Formula	Space group	Case	lab value	Functional	Result
Cs3Na3MnCl8	#166	-	-	r²SCAN+U+rVV10	me* 0.49 m_0
Nb2VW2Mo4	#12	-	-	r2SCAN	ε2 at 3 eV excluding the intraband (Drude) term 21; ε2 at 5 eV excluding the intraband (Drude) term 20
ordered Hf0.25Zr0.75Cl2	#160	-	-	HSE06+D3	cell volume per atom 21 Å³ per atom
LiFeSe4O10	#30	temp. 300 K	-	r²SCAN+U	lattice thermal conductivity κL of an individual 100 nm crystallite along the a axis 1.3 W/(m K); lattice thermal conductivity κL of an individual 100 nm crystallite along the b axis 1.9 W/(m K); intragrain lattice thermal conductivity along c for a grain size of 100 nm 1.2 W/(m K)
calcite CaCO3	#167	+0.75% equibiaxial strain in (10-10)	-	GW (G0W0@HSE06)	theoretical minimum direct energy gap 8.992 eV
In4N3Sb	#160	-	-	GFN1-xTB (tight binding)	cell volume per atom 19 Å³ per atom
MnSi/Si (100) interface	-	-	MnSi on Si: Schottky barrier for electrons = 0.76 eV ((100) face, n-type Si, polycrystalline silicide)	r²SCAN with HSE06 band edges	φBn 0.571 eV; φBp 0.548 eV
ordered Ba0.5Sr0.5O2	#12	mobile holes (h⁺)	-	r²SCAN + SOC	max. power factor/τ (T = 300 K) 16 ×10¹⁰ W/(m K² s); max. power factor/τ (T = 600 K) 42 ×10¹⁰ W/(m K² s); max. power factor/τ (T = 900 K) 59 ×10¹⁰ W/(m K² s)
YCrCoSi2	#129	(103) surface plane	-	r2SCAN	surface energy γ 1.7 J/m²
Nd2Te3	#62	-	a = 12.186, b = 4.387, c = 11.869 Å (153 K, diffraction, on the paper's own axes)	HSEsol	lattice parameter along the a axis 12.195 angstrom; unit cell dimension b 4.379 angstrom; c lattice constant 11.832 angstrom
BaPtO3	#12	-	-	r2SCAN	Ba 5p PDOS per atom integrated over occupied states 5.9; centroid of the occupied Ba 5p PDOS (E_VBM = 0) -11.85 eV; Pt 5d PDOS per atom integrated over occupied states 7.7; centroid of the occupied Pt 5d PDOS (E_VBM = 0) -3.96 eV; O 2p PDOS per atom integrated over occupied states 5.0; centroid of the occupied O 2p PDOS (E_VBM = 0) -3.40 eV
zinc-blende AlAs	-	-	Debye temperature = 416 K (single crystal)	r²SCAN0	T_Debye 417 K